Simulation summary

Crystal & Space group & System & Method & Remark & Calculated energy gap [eV] & measured \\
\hline
GaMoTe$_{3}$ & #143 & - & HSE06 & - & 1.43 & - \\
TlBiS$_{2}$ & #166 & - & PBEsol & - & 0.19 & band gap 0.4 eV \\
PbCrF6 & R-3 & on the lattice of CaCrF6 & PBEsol & - & 0.00 & - \\
NiAsO$_{4}$·H$_{2}$O & #15 & - & HSE06 & - & 2.45 & - \\
CdZn4SeTe4 & R3m & - & r²SCAN+SOC & - & 0.60 & - \\
Li$_{3}$Y$_{2}$PaTe$_{6}$ & #12 & - & r²SCAN+rVV10 & - & 0.00 & - \\
Gd$_{4}$Cr$_{4}$O$_{11}$ & #1 & - & HSE06 & - & 2.61 & - \\
Mg2Hg2Se3S & Pm & - & M06-SX & - & 1.66 & - \\
orthorhombic perovskite BaZrS$_{3}$ & - & - & r²SCANh & - & 1.88 & band gap 1.73 eV (perovskite, direct, UV-Vis and photoluminescence) \\
Ti$_{2}$WC$_{2}$ & #127 & - & HSE12s & - & 0.00 & - \\
Fr$_{3}$Bi & #225 & - & HSE06 & doubtful: the gap is so narrow that the bands may be crossed or inverted & 0.06 & - \\
La$_{2}$Ir$_{4}$CuSb$_{3}$ & #115 & - & r2SCAN & - & 0.00 & - \\
Ti2PtSe6 & C2/m & - & r2SCAN & - & 0.00 & - \\
Sr4Ti5Si4O22 & C2/m & - & r²SCANh & - & 3.33 & - \\
W2TiSiC4 & P3m1 & - & PBEsol & - & 0.00 & - \\
KVMoO$_{6}$ & #9 & - & DD-r²SCANH with spin-orbit coupling & - & 3.98 & - \\
CdZnSe2 & P-4m2 & - & HSE06 & - & 1.77 & CdZnSe2 (alloy, F-43m): band gap 2.1 eV (experimental value quoted from Adachi's 2009 compilation) \\
GeTe & #198 & - & r²SCAN+rVV10 & - & 0.81 & GeTe (amorphous): optical gap 0.5 eV (300 K, photon energy where absorption coefficient is 100 cm-1, optical absorption) \\
Li$_{6}$SbO$_{5}$I & #216 & - & HSE06 & - & 3.80 & - \\
FrFe(SO$_{4}$)$_{2}$ & #147 & - & HSE06 & - & 3.71 & - \\
OsSe$_{2}$ & #205 & - & HSEsol & - & 0.67 & - \\
β-BeO & - & - & r2SCAN & - & 8.09 & BeO (wurtzite, P63mc): band gap 10.6 eV \\
ordered Cd$_{0.25}$Mg$_{0.75}$S & #25 & - & SG4 & - & 2.52 & - \\
YIn2ScN4 & Pm & on the lattice of YIn2GaN4 & M11 & - & 7.44 & - \\